Reported measurements

Mg2SiO4 (Fd-3m, 56 atoms per cell, diffraction) | lab-measured | unit cell volume 524.3 Å³, or 9.36 Å³ per atom
MgHN (P6/m, 36 atoms per cell, 300 K, diffraction) | lab-measured | unit cell volume 427.5 Å³, or 11.87 Å³ per atom
IrO2 (rutile, P42/mnm, Z = 2) | lab-measured | unit cell volume 64.11 Å³, or 10.69 Å³ per atom
GaPd2 (Pnma, 12 atoms per cell, diffraction) | lab-measured | unit cell volume 174.4 Å³, or 14.54 Å³ per atom
C6H4F (Fdd2, Z = 16, 293 K, diffraction) | lab-measured | unit cell volume 1802 Å³, or 10.24 Å³ per atom
KCeSiS4 (P21/m, Z = 2, diffraction) | lab-measured | unit cell volume 350.9 Å³, or 25.07 Å³ per atom
Cu5Zn8 (γ, D8_2, I-43m, Z = 4) | lab-measured | unit cell volume 690.8 Å³, or 13.28 Å³ per atom
TaS2 (1T, P-3m1, 3 atoms per cell, subcell of a superstructure) | lab-measured | unit cell volume 57.83 Å³, or 19.28 Å³ per atom
Ba2ScTaO6 (Fm-3m, 40 atoms per cell, powder, synchrotron X-ray diffraction) | lab-measured | unit cell volume 556.6 Å³, or 13.92 Å³ per atom
GdFe2 (MgCu2 type, Fd-3m, Z = 8, X-ray diffraction) | lab-measured | unit cell volume 404.6 Å³, or 16.86 Å³ per atom
Cr (bcc, Im-3m, 2 atoms per cell, 298 K) | lab-measured | unit cell volume 23.99 Å³, or 11.99 Å³ per atom
TiCl2 (CdI2 type (C6), P-3m1, 3 atoms per cell) | lab-measured | unit cell volume 64.54 Å³, or 21.51 Å³ per atom
LaOs4Sb12 (Im-3, 34 atoms per cell) | lab-measured | unit cell volume 806.4 Å³, or 23.72 Å³ per atom
Ca11P7O28 (R3c, hexagonal axes, 276 atoms per cell, 300 K, diffraction) | lab-measured | unit cell volume 3533 Å³, or 12.80 Å³ per atom
SiC (4H, P63mc, Z = 4) | lab-measured | unit cell volume 82.91 Å³, or 10.36 Å³ per atom
Cu2Mg (Fd-3m, 24 atoms per cell, 293 K, X-ray diffraction) | lab-measured | unit cell volume 348.4 Å³, or 14.52 Å³ per atom
RbMnF3 (cubic, Pm-3m, 5 atoms per cell, X-ray diffraction) | lab-measured | unit cell volume 76.77 Å³, or 15.35 Å³ per atom
TaCoB (P-62m, Z = 3, powder, X-ray diffraction) | lab-measured | unit cell volume 98.75 Å³, or 10.97 Å³ per atom
SrClF (P4/nmm, 6 atoms per cell, diffraction) | lab-measured | unit cell volume 118.4 Å³, or 19.74 Å³ per atom
RbB2SbO6 (Cc, 40 atoms per cell, 293 K, diffraction) | lab-measured | unit cell volume 506.7 Å³, or 12.67 Å³ per atom
H5C2N5 (P21/c, 48 atoms per cell, 293 K, diffraction) | lab-measured | unit cell volume 418.1 Å³, or 8.71 Å³ per atom
LiCa4B3N6 (Im-3m, 28 atoms per cell, diffraction) | lab-measured | unit cell volume 360.2 Å³, or 12.86 Å³ per atom
CsCdCl3 (P63/mmc, 30 atoms per cell) | lab-measured | unit cell volume 873.6 Å³, or 29.12 Å³ per atom
KHfCuS3 (Cmcm, 24 atoms per cell, database listing of the structure in Z. Kristallogr. NCS 213) | lab-measured | unit cell volume 508.6 Å³, or 21.19 Å³ per atom
Th3P4 (I-43d, 28 atoms per cell, diffraction) | lab-measured | unit cell volume 636.1 Å³, or 22.72 Å³ per atom
K2MnPO3F4 (P21/c, Z = 4, 293 K, diffraction) | lab-measured | unit cell volume 658.3 Å³, or 14.96 Å³ per atom
C7H6N4Zn (C2/c, 72 atoms per cell, 298 K, diffraction) | lab-measured | unit cell volume 872.6 Å³, or 12.12 Å³ per atom
Th3Sn13Rh4 (Pm-3n, 40 atoms per cell, diffraction) | lab-measured | unit cell volume 910.4 Å³, or 22.76 Å³ per atom
AlBi2Se2BrCl4 (P-1, 20 atoms per cell, 293 K, diffraction) | lab-measured | unit cell volume 567.5 Å³, or 28.38 Å³ per atom
Fe5Si3 (hexagonal P6_3/mcm, P63/mcm, Z = 2, 298 K, zero-pressure value of quadratic fit, high-pressure X-ray diffraction) | lab-measured | unit cell volume 187.4 Å³, or 11.71 Å³ per atom
LaTaO4 (P21/c, Z = 4, diffraction) | lab-measured | unit cell volume 327.1 Å³, or 13.63 Å³ per atom
CoSb (NiAs type, P63/mmc, Z = 2) | lab-measured | unit cell volume 67.56 Å³, or 16.89 Å³ per atom